composition	unit cell volume (measured)
FeClO (Pmmn, Z = 2, diffraction)	94.67 Å³, or 15.78 Å³ per atom
K2PtCl6 (Fm-3m, Z = 4, 298 K, X-ray powder diffraction)	928.3 Å³, or 25.79 Å³ per atom
SrNb2Bi2O9 (Cmc21, Z = 4, diffraction)	757.9 Å³, or 13.53 Å³ per atom
C3H12BN (P21/c, 68 atoms per cell, 93 K, diffraction)	577.7 Å³, or 8.49 Å³ per atom
YbCdNi4 (F-43m, Z = 4)	340.5 Å³, or 14.19 Å³ per atom
UNI (PbFCl type, P4/nmm, Z = 2)	146.6 Å³, or 24.43 Å³ per atom
FeCl3 (hexagonal, R-3, hexagonal axes, 24 atoms per cell, 548 K)	567.9 Å³, or 23.66 Å³ per atom
Pb3Zn3TeO6(PO4)2 (trigonal, P321, Z = 1, X-ray diffraction)	316.1 Å³, or 13.74 Å³ per atom
NaLi2PO4 (Pnma, Z = 4, diffraction)	338.4 Å³, or 10.57 Å³ per atom
TiMg2O4 (inverse spinel, Fd-3m, Z = 8)	602.3 Å³, or 10.76 Å³ per atom
Ba2NiOsO6 (Fm-3m, Z = 4, 295 K, synchrotron X-ray powder diffraction)	520.3 Å³, or 13.01 Å³ per atom
Fe2H13C6NCl2O11 (Cc, Z = 4, 100 K, diffraction)	1603 Å³, or 11.45 Å³ per atom
C8H8Br2CdN2S2 (P-1, Z = 2, 298 K, diffraction)	634.2 Å³, or 13.79 Å³ per atom
KPt2S3 (R-3m, hexagonal axes, Z = 6, diffraction)	814.5 Å³, or 22.63 Å³ per atom
Ba3Sn2S7 (P21/c, Z = 4, diffraction)	1378 Å³, or 28.70 Å³ per atom
AgGaSe2 (chalcopyrite, I-42d, Z = 4)	387.1 Å³, or 24.19 Å³ per atom
HoBiPt (F-43m, Z = 4, powder X-ray diffraction)	291.7 Å³, or 24.31 Å³ per atom
K3Gd(BO3)2 (Pnma, Z = 4, single crystal, 296 K, single-crystal X-ray diffraction)	705 Å³, or 14.69 Å³ per atom
MnSb6Pb4S14 (P21/c, 50 atoms per cell, diffraction)	1221 Å³, or 24.42 Å³ per atom
TmRh4B4 (CeCo4B4 type, P42/nmc, Z = 2)	205.7 Å³, or 11.43 Å³ per atom
LiBeH8CNOF4 (P21/c, Z = 4, 293 K, diffraction)	597.4 Å³, or 8.79 Å³ per atom
Hg2Ru2O7 (cubic pyrochlore, Fd-3m, 88 atoms per cell, 300 K, powder XRD)	1061 Å³, or 12.06 Å³ per atom
La (β, A1 (fcc), Fm-3m, 4 atoms per cell, phase stable above 310 C)	149.7 Å³, or 37.43 Å³ per atom
C9H7N4 (P-1, 40 atoms per cell, 294 K, diffraction)	415.5 Å³, or 10.39 Å³ per atom
Gd2Ni17 (P63/mmc, 38 atoms per cell)	495.5 Å³, or 13.04 Å³ per atom
MgO (rock salt, Fm-3m, Z = 4, powder XRD)	74.79 Å³, or 9.35 Å³ per atom
K3Mg20In14 (Pm-3m, 37 atoms per cell, 293 K, diffraction)	932.3 Å³, or 25.20 Å³ per atom
Sm2Zr2O7 (Fd-3m, 88 atoms per cell)	1188 Å³, or 13.50 Å³ per atom
Cs3In3P4O16 (C2/c, Z = 4, 293 K, diffraction)	1643 Å³, or 15.79 Å³ per atom
KNiAu3(CN)6 (P312, Z = 1, 100 K, X-ray diffraction)	306.1 Å³, or 18.01 Å³ per atom
YbFe4Cu3O12 (Pn-3, 40 atoms per cell, 100 K, diffraction)	387.3 Å³, or 9.68 Å³ per atom
CoFe2O4 (spinel, Fd-3m, 56 atoms per cell, powder, X-ray diffraction)	591.6 Å³, or 10.57 Å³ per atom